Computed values

When Ba8Bi5As (space group #82) is calculated with r2SCAN+rVV10, the states at Fermi level with spin-orbit coupling is 0.53 per eV per atom. When FeCo6 (space group #139) is calculated with r2SCAN + spin-orbit coupling, the magnetic anisotropy constant is -0.28 MJ/m³, the magnetic anisotropy energy is -0.019 meV per magnetic atom and the spin magnetisation is 2.15 T. When C17H20O (space group #9) is calculated with r2SCAN+rVV10, the elastic constant (C44) is 5.1 GPa, the elastic constant (C55) is 5.1 GPa, the elastic constant (C66) is 9.7 GPa, the elastic constant (C15) is 1.5 GPa, the elastic constant (C25) is -1.4 GPa and the elastic constant (C35) is -0.7 GPa. We ran DFT-r2SCAN on the (001) surface of Y5Ru2 (space group #15) (top layer Ru, then Y) and found that its surface energy is 1.33 J/m2. We ran DFT-r2SCAN on SrCd(SeO3)2 (space group #14) and found that its nearest neighbours (Se–O) is 1.70 Å, its nearest neighbours (Cd–O) is 2.23 Å and its nearest neighbours (Sr–O) is 2.47 Å. We ran r2SCAN+D3(BJ) on 4H-SnS2 (+2% uniaxial deformation along [11-20]) and found that its median energy of the optical transitions is 5.793 eV, its energy relative to the unstrained cell is 3.298 meV/atom and its uniaxial stress, positive in tension is 2.294 GPa. When NaBa2CuO4 (space group #123) is calculated with r2SCAN shifted to the HSE06 gap, the refractive index at 589 nm (across c) is 2.28 and the refractive index at 589 nm (along c) is 1.93. When CsGeSbBr6 (space group #149) is calculated with DFT-PBEsol, the formation energy is -1.02 eV/atom. When tetragonal TlInTe2 (space group #140) (at 1.5 GPa) is calculated with DFT-r2SCAN, the volume is 32.2 Å³/atom. Experimentally, TlInTe2 (I4/mcm) at ambient pressure has a volume of 32.38 Å³/atom (diffraction). When Sr2LaPd4Sn3 (space group #115) is calculated with DFT-r2SCAN, the volume is 24.9 Å³/atom. When NaIO2F2 (space group #63) is calculated with DFT-r2SCAN, the vibrational free energy (50 K) is 53 meV/atom, the vibrational free energy (100 K) is 49 meV/atom, the vibrational free energy (200 K) is 34 meV/atom, the vibrational free energy (298 K) is 10 meV/atom, the vibrational free energy (600 K) is -102 meV/atom and the vibrational free energy (1000 K) is -308 meV/atom. We ran r2SCAN+rVV10 on AuSe (space group #12) and found that its density of states within about 0.4 eV of the Fermi level is 0.092 states/eV per atom. When PdF3 (space group #167) is calculated with DFT-r2SCAN, the lowest optical phonon at the zone centre (negative if imaginary) is 121.5 cm⁻¹. We ran DFT-PBEsol on Ba2AuO2Cl (space group #166) (remark: doubtful) and found that its hole mass (harmonic mean over directions) is 3.943 m_e. We ran HSE06 + spin-orbit coupling on ordered Sb2Se1.5S1.5 (space group #26) and found that its undoped Seebeck coefficient (900 K) is -483 μV/K. We ran DFT-r2SCAN on MgRhGa4 (space group #51) and found that its states at the Fermi level per eV per atom of its element (Rh 4d) is 0.23, its states at the Fermi level per eV per atom of its element (Ga 4s) is 0.039 and its states at the Fermi level per eV per atom of its element (Ga 4p) is 0.19. We ran r2SCAN with HSE06 band edges on F(O) in Al4SnO7 (space group #31) (4b site (0.15, 0.2, 0.66)) and found that its emission width at 300 K (hole capture at charge 0) is 0.76 eV. We ran DFT-r2SCAN on ZnGa4Bi (space group #12) and found that its permittivity at 633 nm (ε1) is -6.7 and its permittivity at 633 nm (ε2) is 46. We ran DFT-PBEsol on a neutral Zn vacancy (site 1 of 3) in CdZnSe2 (space group C2) (36-atom cell, from the pure elements) (remark: doubtful) and found that its formation energy is 3.19 eV. When Ti4Sn(PO4)6 (space group #148) is calculated with DFT-r2SCAN, the electrons per atom (filled shells, Ti 3d) is 1.9, the band centre from the valence band top (filled shells, Ti 3d) is -4.25 eV, the electrons per atom (filled shells, Sn 5s) is 1.9, the band centre from the valence band top (filled shells, Sn 5s) is -3.10 eV, the electrons per atom (filled shells, Sn 5p) is 0.8 and the band centre from the valence band top (filled shells, Sn 5p) is -3.90 eV. We ran r2SCAN+U on Cr(PO4)F (space group #15) and found that its other spins edge below the valence band top is 0.50 eV and its other spins edge above the conduction band bottom is 2.15 eV. We ran DFT-r2SCAN on the (0001) surface of Ba3Ni17Ga10 (space group #166) (spin-paired calculation) and found that its surface energy is 0.84 J/m2. We ran DFT-r2SCAN on Fr2Tl3Sb (space group #15) and found that its nearest neighbours (Tl–Sb) is 3.07 Å and its nearest neighbours (Fr–Tl) is 4.00 Å. We ran HISS+SOC on NiAs-type MgTe (+3% (11-20) biaxial strain) and found that its calculated smallest direct gap is 2.697 eV. In the lab, unstrained MgTe (F-43m) shows a band gap of 3.5 eV (quoted in the Experimental column of Table 1). We ran r2SCAN+rVV10 on C21H12OS2 (space group P2/c) and found that its electron density of states mass is 2.1 m_e, its effective density of conduction states at 300 K is 7.4e+19 per cm³, its distance to the next conduction band is 0.55 eV, its hole mass is 4.8 m_e, its hole density of states mass is 3.9 m_e and its effective density of valence states at 300 K is 1.9e+20 per cm³. When wurtzite MgSe is calculated with GW (G₀W₀@r2SCAN), the calculated band gap is 4.51 eV. In the lab, MgSe (zinc blende, F-43m) shows a band gap of 4.05 eV (300 K). When C15H13N3O3 (space group #2) is calculated with r2SCAN+rVV10, the nearest neighbours (C–H) is 1.08 Å, the nearest neighbours (O–N) is 1.23 Å, the nearest neighbours (N–N) is 1.33 Å, the nearest neighbours (C–N) is 1.35 Å, the nearest neighbours (C–O) is 1.36 Å and the nearest neighbours (C–C) is 1.38 Å. When ScAuSi (space group Pnma) is calculated with DFT-r2SCAN, the mean Bader basin volume (Sc) is 11.1 Å³, the mean Bader basin volume (Au) is 23.1 Å³ and the mean Bader basin volume (Si) is 17.9 Å³. When Si2Te (space group #63) is calculated with r2SCAN+rVV10, the interband ε2 (3 eV) is 7.3 and the interband ε2 (5 eV) is 13. When Ba3PtO4 (space group #139) (-1% (001) biaxial strain) is calculated with DFT-r2SCAN, the mean electronic relative permittivity is 5.055, the long-wavelength refractive index (mean over directions) is 2.248 and the birefringence (extraordinary less ordinary index) is -0.208. When a neutral Ge vacancy (next to 2 Ge, 2 Mo, 3 Si and 3 W) in W2MoGe3Si3 (space group Cm) (27-atom cell, from the pure elements) is calculated with optB88-vdW (remark: doubtful: it includes the strain energy of another functional's geometry), the formation energy is 1.03 eV. When Sc(Hf)-Ta(Hf) in ordered Hf0.5Zr0.5O2 (space group #7) (atomically ordered alloy) is calculated with DFT-HSE06 (remark: the host may rearrange around Sc_Hf(+1)), the binding energy (positive if they attract) (Fermi level at the host's own trapped hole's level) is -0.09 eV.